First-principles data

In<sub>2</sub>AgSn<sub>2</sub> [#164]
functional: r²SCAN+D3(BJ)
average volume per atom: 26.0 Å³/atom

ScRu<sub>6</sub>P<sub>4</sub> [#187]
functional: r²SCAN
elastic stiffness C11: 422 GPa
elastic stiffness C12: 166 GPa
elastic stiffness C13: 193 GPa
elastic stiffness C33: 352 GPa
elastic stiffness C44: 107 GPa

Mn<sub>2</sub>CoPtN [#123]
functional: r²SCAN
ħω_p (intraband, unscreened): 2.33 eV
lowest plasmon excitation energy: 9.74 eV
total solar absorptance of an opaque surface: 45 %
visible transmittance T<sub>vis</sub> at a film thickness of 10 nm: 21 %
interband ε<sub>2</sub> averaged over 800–2500 nm: 34

ZnSe, biaxially strained by -1% in the (110) plane
functional: TM
E<sub>strained</sub> − E<sub>unstrained</sub>: 2.572 meV per atom
mean in-plane stress σ<sub>∥</sub> (positive = tensile): -1.443 GPa

KNi<sub>2</sub>S<sub>2</sub> [#139]
functional: r²SCAN+rVV10
average volume per atom: 17.4 Å³/atom
expt.: volume 18.44 Å³/atom (diffraction)

Ti<sub>6</sub>FeIn<sub>2</sub> [#38]
functional: r²SCAN
average volume per atom: 17.7 Å³/atom

ZnInAlSe4 [I-4]
functional: r²SCAN+rVV10 and r²SCAN
maximum thickness-shear electromechanical coupling coefficient k²: 1.7 %
highest transverse thin-film piezoelectric coefficient e<sub>31</sub>,f: 0.23 C/m²
largest energy harvesting figure of merit e<sub>31</sub>,f²/ε: 0.66 GPa

Sr<sub>2</sub>Ag<sub>4</sub>AuZn<sub>3</sub> [#115]
functional: r²SCAN
DOS at E<sub>F</sub>: 0.43 per eV per atom

MgIn<sub>2</sub>GeN<sub>4</sub> [#121]
functional: r²SCAN with spin–orbit coupling
remark: The undoped crystal's own electrons and holes change the coefficient by 10 μV/K or more up to 10¹⁸ per cm³ at 900 K, and the second set's often at heavier doping and lower temperature too. Those values hang on the gap, and on giving electrons and holes the same relaxation time. r2SCAN usually makes a gap too narrow. HSE06 gives these bands a gap of 1.94 eV
S (undoped, 900 K): -536 μV/K

PdAgAu<sub>6</sub> [#123]
functional: r²SCAN
average volume per atom: 17.1 Å³/atom

Rb<sub>2</sub>LiSrBr<sub>5</sub> [#36]
functional: r²SCAN+rVV10
ΔH<sub>f</sub>: -2.08 eV atom⁻¹

ZrNbRu<sub>2</sub> [#123]
functional: r²SCAN+SOC
ΔH<sub>f</sub>: -0.46 eV atom⁻¹

CaC<sub>4</sub>O<sub>4</sub> [#141]
functional: r²SCAN shifted to the HSE06 gap
direct absorption onset at α = 1 μm⁻¹: 5.50 eV
theoretical E<sub>onset</sub> − E<sub>g</sub>: 0.06 eV
direct absorption onset at α = 10 μm⁻¹: 5.51 eV
α<sub>dir</sub>(589 nm): 0.00 per μm
theoretical maximum power conversion efficiency of a 0.5 μm thick solar cell from direct absorption: 0.0 %

SrVO<sub>3</sub> [#2]
functional: HSE06
theoretical minimum direct band gap: 3.26 eV

Tl<sub>4</sub>InCl<sub>5</sub> [#79]
functional: r²SCAN+rVV10
electron DOS mass m<sub>de</sub>: 1.2 m₀
effective density of states at the conduction band edge at 300 K: 3.4e+19 cm⁻³
ΔE to next CB: 0.59 eV
effective hole mass: 1.5 m₀
density of states effective mass of holes: 4.4 m₀
effective valence band density of states (300 K): 2.3e+20 cm⁻³

amorphous Si95Al5 oxynitride with 24% N
functional: r²SCAN+rVV10
remark: a learned potential made the glass; this method failed its lab check; its conductivities tend to be low
thermal conductivity (Allen-Feldman, 600 K): 1.24 W m-1 K-1